Simulation summary

Formula & Space group & Case & Theory & Result & measured \\
\hline
Ni9Sn2Te2 & I4mm & - & DFT-r2SCAN & area-weighted mean surface energy from the Wulff construction 0.74 J/m2; percentage of total facet area from the dominant form in the equilibrium morphology 60 %; flatness of the equilibrium crystal habit 3.54; particle elongation (Gibbs–Wulff construction) 1; sphericity Ψ of the equilibrium particle shape 0.73; energy of formation of a 5 nm nanocrystal -0.031 eV per atom & - \\
EuPt2Si2 & P4/nmm & - & DFT-r2SCAN & modulus of elasticity in shear 39 GPa; elastic modulus 106 GPa & - \\
B2 TiRu & Pm-3m & - & DFT-PBEsol & second-order elastic constant C44 92.96 GPa; direction-averaged Drude plasma frequency 4.968 eV; mean ρ0 × λ over crystal directions 14.53 10⁻¹⁶ Ω m²; Poisson's ratio (Voigt–Reuss–Hill average) 0.287; vL (polycrystal) 6.669 km s⁻¹; polycrystalline shear wave velocity 3.645 km s⁻¹ & - \\
BaF6Li2Pb & I4mm & - & DFT-PBEsol & mass density 6.37 g cm⁻³ & - \\
O3TlW & Pm-3m & - & DFT-PBEsol & cell volume per atom 12.5 Å3/atom & - \\
dicalcium nitride (Ca2N) & R-3m & (0001) biaxial strain, ε = +1.5% & PBE+D3(BJ) & mean density of states in a window of roughly ±0.2 eV centred on EF 0.311 states/eV per atom; avg. Fermi velocity vF 4.479 10⁵ m/s & - \\
Cu2HgSe4Si & I-42m & - & DFT-r2SCAN & cell volume per atom 22.5 Å3/atom & - \\
TaV & Pm-3m & - & DFT-r2SCAN & formation enthalpy 0.03 eV per atom & - \\
Ag3Ca & Pm-3m & - & DFT-PBEsol & formation enthalpy -0.12 eV per atom & - \\
MnO3Sc & P63cm & - & DFT-r2SCAN & stabilisation energy of non-collinear magnetic order with respect to the lowest-energy collinear order 10.8 meV per magnetic atom; frozen-geometry noncollinear (NCL) energy gain 11.1 meV per magnetic atom; stabilisation energy of non-coplanar magnetic order with respect to the lowest-energy planar or collinear order 0.0 meV per magnetic atom; stabilization energy of the most stable spin configuration found, collinear or not, relative to the trial's own configuration 10.8 meV per magnetic atom; angle between moments on the nearest non-collinearly aligned neighbours 120 °; net magnetic moment per magnetic atom with unconstrained spin directions 0.00 μB & - \\
thorium diantimonide (ThSb2) & P4/nmm & (001)-oriented surface & DFT-PBE & E_vac − EF 4.68 eV & - \\
Hg3Zr & Pm-3m & - & DFT-r2SCAN & mass density 13.44 g cm⁻³; E_hull (compound itself excluded from the hull) 6 meV per atom; crystal binding energy relative to isolated atoms 1.88 eV per atom; total density of states (TDOS) at EF 0.81 per eV per atom & - \\
L12 Pt3Y & - & - & DFT-PBEsol & cell volume per atom 16.7 Å3/atom & volume = 16.84 Å³/atom (diffraction) \\
B2 cobalt aluminide & Pm-3m & +1.5% axial strain in the [110] direction & BLYP & softest optical mode frequency at q = 0 (negative if unstable) 275.3 cm^-1 & - \\
β-strontium cyanamide & R-3m & - & DFT-HSE06 & static dielectric constant κ 7.6 & - \\
calcium nitride bromide (Ca2NBr) & R-3m & - & G0W0@r²SCAN & smallest vertical quasi-particle gap at the G₀W₀ level with an r²SCAN reference 4.12 eV; Eg,dir − Eg (G0W0 on r2SCAN) 0.00 eV & - \\